Rubidium's electron affinity is 0.49 eV. For aluminum, the electron affinity is 0.43 eV. What is the electron affinity of fluorine? It is 3.40 eV. The electron affinity of the chromium atom is 0.68 eV.